* Cs3K2AuSb2 (space group R-3m), -1.2% biaxial strain in the (0001) plane: r2SCAN min. optical phonon freq. at Γ (imag. as negative) 37.27 cm-1, average high-frequency dielectric constant 6.271, long-wavelength index of refraction (isotropic average) 2.504
* trigonal InZrTe2 (space group P-3m1): r2SCAN+rVV10 CIELAB lightness 64, redness (a*) 12, colour coordinate b* 1, C*ab 12
* triclinic C12H8Cl6O2 (space group P-1): r2SCAN+rVV10 formation energy relative to the convex hull 270 meV/atom, E_coh per atom 4.66 eV per atom, mass per unit volume 1.85 g/cc
* monoclinic SFWO (space group P21/c): r2SCAN+U shifted to the HSE06 gap theoretical absorption threshold measured from the band-gap energy 0.15 eV, threshold energy for direct absorption of 10 per micrometer 2.65 eV, 589 nm absorption coefficient due to k-conserving transitions 0.61 per μm, photovoltaic efficiency limit of a 0.5 μm film from direct optical transitions 16.7 %
* trigonal Ba3Nb2VO9 (space group P-3m1), at a temperature of 600 K: r2SCAN+U phonon thermal conductivity along the a axis 3.7 W/mK, κ_lat (b axis) 3.7 W/mK, c-axis phonon thermal conductivity kph 3.6 W/mK
* monoclinic silver bismuthate (space group C2/m): r2SCAN resistivity–mean free path product along the worst axis 554 ×10⁻¹⁶ Ω m²
* monoclinic Tl4GeS4(22-1) slab (space group Cc): r2SCAN+rVV10 surface energy per unit area 0.3 J m-2
* β-divanadium pentoxide (space group P21/m), uniaxial strain ε = +2.4% along [100]: rVV10 (remark: without LO-TO splitting) highest phonon wavenumber at q = 0 (without LO–TO splitting) 1043 cm-1 [experiment: unstrained V2O5 (P21/m): highest zone-centre phonon = 1017 cm⁻¹ (powder, Raman spectroscopy)]